First-principles data

We ran r2SCAN+U on a random alloy of SrGe0.75V0.25O3 (Pm-3m) and found that its atomic volume is 11 Å³/atom.
We ran r2SCAN on B2RuV2 (P4/mbm) and found that its atomic volume is 10 Å³/atom.
When potassium tetrachromate (Pc) is calculated with r2SCAN, the atomic volume is 16 Å³/atom. In experiments on K2Cr4O13 (Pc), the volume is 16.19 Å³/atom (diffraction).
We ran OFR2 on Nb2PtV (P42/mmc) (no spin) and found that its atomic volume is 16 Å³/atom.
When AcAu5 (P6/mmm) is calculated with r2SCAN, the atomic volume is 22 Å³/atom.
We ran PBEsol on AlCaGa3O7 (P1) (-1% uniaxial strain along [010]) and found that its atomic volume is 13 Å³/atom.
We ran r2SCAN on Gd7Ni4Sb7 (R3) and found that its atomic volume is 25 Å³/atom.
We ran r2SCAN+rVV10 on Au2ClI3K6 (C2/m) and found that its atomic volume is 38 Å³/atom.
When GdI6K2Tl (C2) is calculated with r2SCAN+rVV10, the atomic volume is 46 Å³/atom.
We ran r2SCANh on magnesium boron nitride (P4/mmm) (at 4 GPa) and found that its atomic volume is 10 Å³/atom. In the lab, Mg3BN3 (P63/mmc) at ambient pressure shows a volume of 12.46 Å³/atom (diffraction).
When I5In4Tl (Immm) is calculated with r2SCAN, the atomic volume is 43 Å³/atom.
When Gd4O5 (C2/m) is calculated with r2SCAN, the atomic volume is 17 Å³/atom.
When Ge3RhY (P2/m) is calculated with r2SCAN, the atomic volume is 19 Å³/atom.
When Bi3Ca10Sb3 (P-62m) is calculated with r2SCAN+rVV10, the atomic volume is 31 Å³/atom.
When Mo2O16TaY5 (P2/c) is calculated with r2SCAN, the atomic volume is 13 Å³/atom.
We ran r2SCAN on Rb2InGaF6 (R-3) and found that its atomic volume is 18 Å³/atom.
We ran r2SCAN+D4 on rock-salt calcium sulphide and found that its atomic volume is 23 Å³/atom. In experiments on CaS (Fm-3m), the volume is 23.03 Å³/atom (diffraction).
We ran PBEsol on Cl6InMgTi (P312) and found that its atomic volume is 26 Å³/atom.
We ran vdW-DF3-opt2 on zinc-blende InP (F-43m) and found that its atomic volume is 26 Å³/atom. Experiment gives it a volume of 25.03 Å³/atom (diffraction).
We ran r2SCAN+rVV10 on IrSe3Sn (P21/m) and found that its atomic volume is 23 Å³/atom.